{"compound": "CoCuAl2", "space_group": "#225", "method": "PET-OMAD-S (machine-learned potential)", "frequency of the lowest Γ-point optical mode (negative values denote imaginary frequencies) [cm-1]": 147.0, "average linear thermal expansion coefficient at 300 K [×10⁻⁶ K⁻¹]": 14.28, "Grüneisen coefficient at a temperature of 300 K": 2.118, "isobaric heat capacity at 300 K [J/(mol K)]": 92.08, "entropy at 298.15 K [J/(mol K)]": 108.76}
{"compound": "KSr3BiO6", "space_group": "#167", "system": "element: Sr", "method": "PBEsol, harmonic, at constant volume", "PBEsol harmonic phonon heat capacity C_V at 298 K [J/(mol K)]": 238}
{"compound": "K2HCl", "space_group": "#123", "method": "LDA", "average linear thermal expansion coefficient at 300 K [×10⁻⁶ K⁻¹]": 31.44, "Grüneisen coefficient at a temperature of 300 K": 1.419, "isobaric heat capacity at 300 K [J/(mol K)]": 92.32, "entropy at 298.15 K [J/(mol K)]": 135.28}
{"compound": "chalcopyrite AgAlS2", "method": "PBEsol", "frequency of the lowest Γ-point optical mode (negative values denote imaginary frequencies) [cm-1]": 34.82, "average linear thermal expansion coefficient at 300 K [×10⁻⁶ K⁻¹]": 4.434, "Grüneisen coefficient at a temperature of 300 K": 0.562, "isobaric heat capacity at 300 K [J/(mol K)]": 87.92, "entropy at 298.15 K [J/(mol K)]": 124.72}
{"compound": "LaSnPb2", "space_group": "#123", "method": "PBEsol", "average linear thermal expansion coefficient at 300 K [×10⁻⁶ K⁻¹]": 17.32, "Grüneisen coefficient at a temperature of 300 K": 2.032, "isobaric heat capacity at 300 K [J/(mol K)]": 103.44, "entropy at 298.15 K [J/(mol K)]": 208.16}
{"compound": "NaHoIn6", "space_group": "#225", "method": "PBEsol, quasi-harmonic to first order, at constant pressure, with the electrons' part, if any", "isobaric heat capacity C_p at 300 K (PBEsol) [J/(mol K)]": 206.4}
{"compound": "NiSiSe", "space_group": "#29", "method": "PBEsol, harmonic", "top-to-bottom frequency ratio of the lowest-lying gap in the PBEsol phonon spectrum (1 when there is no gap)": 1.12, "E_ZPE from PBEsol phonons [meV per atom]": 44.2, "phonon entropy at 298 K calculated with the PBEsol functional [J/(mol K)]": 74.7}
{"compound": "zinc-blende CdSe", "space_group": "F-43m", "method": "PBEsol", "average linear thermal expansion coefficient at 300 K [×10⁻⁶ K⁻¹]": 3.867, "Grüneisen coefficient at a temperature of 300 K": 0.428, "isobaric heat capacity at 300 K [J/(mol K)]": 48.20, "entropy at 298.15 K [J/(mol K)]": 86.22, "measured": "CdSe (P63mc): linear thermal expansion coefficient 3.8 10⁻⁶/K (300 K), heat capacity 11.8 cal/(mol K); CdSe (α, P63mc): standard entropy 86.76 J/(mol K) (298.15 K, low-temperature calorimetry)"}
{"compound": "L10 PdPt", "space_group": "#123", "method": "PET-OMAD-S (machine-learned potential)", "average linear thermal expansion coefficient at 300 K [×10⁻⁶ K⁻¹]": 10.45, "Grüneisen coefficient at a temperature of 300 K": 2.758, "isobaric heat capacity at 300 K [J/(mol K)]": 49.12, "entropy at 298.15 K [J/(mol K)]": 74.12}
{"compound": "ilmenite-type ZnSiO3", "method": "PBEsol", "frequency of the lowest Γ-point optical mode (negative values denote imaginary frequencies) [cm-1]": 142.9, "average linear thermal expansion coefficient at 300 K [×10⁻⁶ K⁻¹]": 7.503, "α_⊥c(300 K) [×10⁻⁶ K⁻¹]": 5.414, "linear thermal expansion coefficient parallel to the c axis at 300 K [×10⁻⁶ K⁻¹]": 11.68, "Grüneisen coefficient at a temperature of 300 K": 1.464, "isobaric heat capacity at 300 K [J/(mol K)]": 84.95, "measured": "ZnSiO3 (phase not stated): heat capacity 84.8 J/(mol K) (298 K)"}
{"compound": "Cs2SiIF5", "space_group": "#174", "method": "a learned potential, harmonic, at constant volume, on a structure that the potential relaxed and DFT didn't", "MLIP harmonic C_V(298 K) [J/(mol K)]": 182.7}
{"compound": "SnZrSe4", "space_group": "#82", "method": "PBEsol", "frequency of the lowest Γ-point optical mode (negative values denote imaginary frequencies) [cm-1]": 36.74, "average linear thermal expansion coefficient at 300 K [×10⁻⁶ K⁻¹]": 17.20, "Grüneisen coefficient at a temperature of 300 K": 0.484, "isobaric heat capacity at 300 K [J/(mol K)]": 143.88, "entropy at 298.15 K [J/(mol K)]": 270.12}
{"compound": "BaAu2Se2", "space_group": "Fmmm", "method": "PBEsol, harmonic", "top-to-bottom frequency ratio of the lowest-lying gap in the PBEsol phonon spectrum (1 when there is no gap)": 1.11, "E_ZPE from PBEsol phonons [meV per atom]": 17.9, "phonon entropy at 298 K calculated with the PBEsol functional [J/(mol K)]": 248.0, "PBEsol harmonic phonon heat capacity C_V at 298 K [J/(mol K)]": 121.5}
{"compound": "Ti3Ga4", "space_group": "#139", "method": "PET-MAD, harmonic (on a structure that the potential relaxed and DFT didn't)", "upper-to-lower edge frequency ratio of the lowest phonon band gap (machine-learning potential, 1 if no gap)": 1, "ZPE (MLIP) [meV per atom]": 33.5, "vibrational contribution to the entropy at T = 298 K (ML potential) [J/(mol K)]": 224.0, "MLIP harmonic C_V(298 K) [J/(mol K)]": 162.4}
{"compound": "CuTa3S6", "space_group": "#12", "method": "PET-MAD, harmonic (on a structure that the potential relaxed and DFT didn't)", "upper-to-lower edge frequency ratio of the lowest phonon band gap (machine-learning potential, 1 if no gap)": 1.36, "ZPE (MLIP) [meV per atom]": 41.7, "vibrational contribution to the entropy at T = 298 K (ML potential) [J/(mol K)]": 294, "MLIP harmonic C_V(298 K) [J/(mol K)]": 222}
{"compound": "rock-salt PbS", "method": "PET-OMAD-S (machine-learned potential)", "average linear thermal expansion coefficient at 300 K [×10⁻⁶ K⁻¹]": 22.47, "Grüneisen coefficient at a temperature of 300 K": 2.295, "isobaric heat capacity at 300 K [J/(mol K)]": 50.70, "entropy at 298.15 K [J/(mol K)]": 92.40, "measured": "linear thermal expansion coefficient 20.3 10⁻⁶/K (cubic), Grüneisen parameter 1.94 (derived from expansion, compressibility and heat capacity), heat capacity 49.5 J/(mol K) (298.15 K, evaluated compilation), standard entropy 91.3 J/(mol K) (cubic, 298 K)"}
{"compound": "LiF", "space_group": "Fm-3m", "system": "at 10 GPa", "method": "PBEsol", "average linear thermal expansion coefficient at 300 K [×10⁻⁶ K⁻¹]": 18.08, "Grüneisen coefficient at a temperature of 300 K": 1.447, "isobaric heat capacity at 300 K [J/(mol K)]": 38.26, "entropy at 298.15 K [J/(mol K)]": 28.58, "measured": "LiF (Fm-3m) at ambient pressure: linear thermal expansion coefficient 35.5 10⁻⁶/K (295 K, compiled room-temperature measurements), heat capacity 9.67 cal/(mol K) (273 to 293 K, mean over range); LiF (cubic, Fm-3m) at ambient pressure: standard entropy 35.9 J/(mol K) (298 K); LiF (rock salt, Fm-3m) at ambient pressure: Grüneisen parameter 1.603 (single crystal, 298 K, from expansion, bulk modulus and heat capacity)"}
{"compound": "LaNi2H5", "space_group": "#35", "system": "element: H", "method": "PBEsol, harmonic", "top-to-bottom frequency ratio of the lowest-lying gap in the PBEsol phonon spectrum (1 when there is no gap)": 1.08, "E_ZPE from PBEsol phonons [meV per atom]": 141.1, "phonon entropy at 298 K calculated with the PBEsol functional [J/(mol K)]": 123.2, "normalized first moment of the H partial phonon DOS (PBEsol) [cm-1]": 1125, "average force constant of the H atoms from DFT-PBEsol [N/m]": 80, "DFT-PBEsol per-axis ⟨u²⟩^(1/2) of H at T = 0 K [Å]": 0.1305}
{"compound": "Heusler TiNi2Ga", "space_group": "Fm-3m", "method": "PET-OMAD-S (machine-learned potential)", "frequency of the lowest Γ-point optical mode (negative values denote imaginary frequencies) [cm-1]": 119.9, "average linear thermal expansion coefficient at 300 K [×10⁻⁶ K⁻¹]": 14.37, "Grüneisen coefficient at a temperature of 300 K": 2.303, "isobaric heat capacity at 300 K [J/(mol K)]": 96.52, "entropy at 298.15 K [J/(mol K)]": 132.08}
{"compound": "cassiterite (SnO2)", "system": "input structure in space group 58, Pnnm", "method": "PET-OMAD-S (machine-learned potential)", "frequency of the lowest Γ-point optical mode (negative values denote imaginary frequencies) [cm-1]": 49.03, "average linear thermal expansion coefficient at 300 K [×10⁻⁶ K⁻¹]": 3.764, "α_⊥c(300 K) [×10⁻⁶ K⁻¹]": 4.376, "linear thermal expansion coefficient parallel to the c axis at 300 K [×10⁻⁶ K⁻¹]": 2.541, "Grüneisen coefficient at a temperature of 300 K": 0.782, "isobaric heat capacity at 300 K [J/(mol K)]": 56.85, "measured": "linear thermal expansion coefficient 4 10⁻⁶/K (tetragonal), linear thermal expansion coefficient 4 10⁻⁶/K (rutile, in the basal plane), linear thermal expansion coefficient 3.9 10⁻⁶/K (cassiterite, along c, 313 K), Grüneisen parameter 0.88, heat capacity 52.6 J/(mol K) (cassiterite, 298.15 K)"}
{"compound": "matlockite-type BaFCl", "space_group": "#129", "system": "at 3 GPa", "method": "PBEsol", "entropy at 298.15 K [J/(mol K)]": 100.23}
{"compound": "half-Heusler LiInGe", "space_group": "F-43m", "method": "PET-OMAD-S (machine-learned potential)", "frequency of the lowest Γ-point optical mode (negative values denote imaginary frequencies) [cm-1]": 181.5, "average linear thermal expansion coefficient at 300 K [×10⁻⁶ K⁻¹]": 20.10, "Grüneisen coefficient at a temperature of 300 K": 1.478, "isobaric heat capacity at 300 K [J/(mol K)]": 71.88, "entropy at 298.15 K [J/(mol K)]": 101.70}
{"compound": "BaMg2Sb2", "space_group": "P-3m1", "system": "element: Sb", "method": "r²SCAN+rVV10, harmonic", "high-to-low edge ratio of the lowest-lying vibrational band gap at the r2SCAN level (1 if no gap opens)": 1.37, "r2SCAN ZPE [meV per atom]": 26.3, "r2SCAN phonon entropy S_ph(298 K) [J/(mol K)]": 192.0, "centroid of the Sb-projected phonon DOS calculated with r2SCAN [cm-1]": 104, "mean force constant of Sb (r2SCAN) [N/m]": 92, "square root of the one-axis MSD of antimony atoms at 0 K calculated with the r²SCAN functional [Å]": 0.0395}
{"compound": "Hf2TiB6", "space_group": "#166", "method": "PBEsol", "average linear thermal expansion coefficient at 300 K [×10⁻⁶ K⁻¹]": 4.714, "Grüneisen coefficient at a temperature of 300 K": 1.338, "isobaric heat capacity at 300 K [J/(mol K)]": 141.39, "entropy at 298.15 K [J/(mol K)]": 110.97}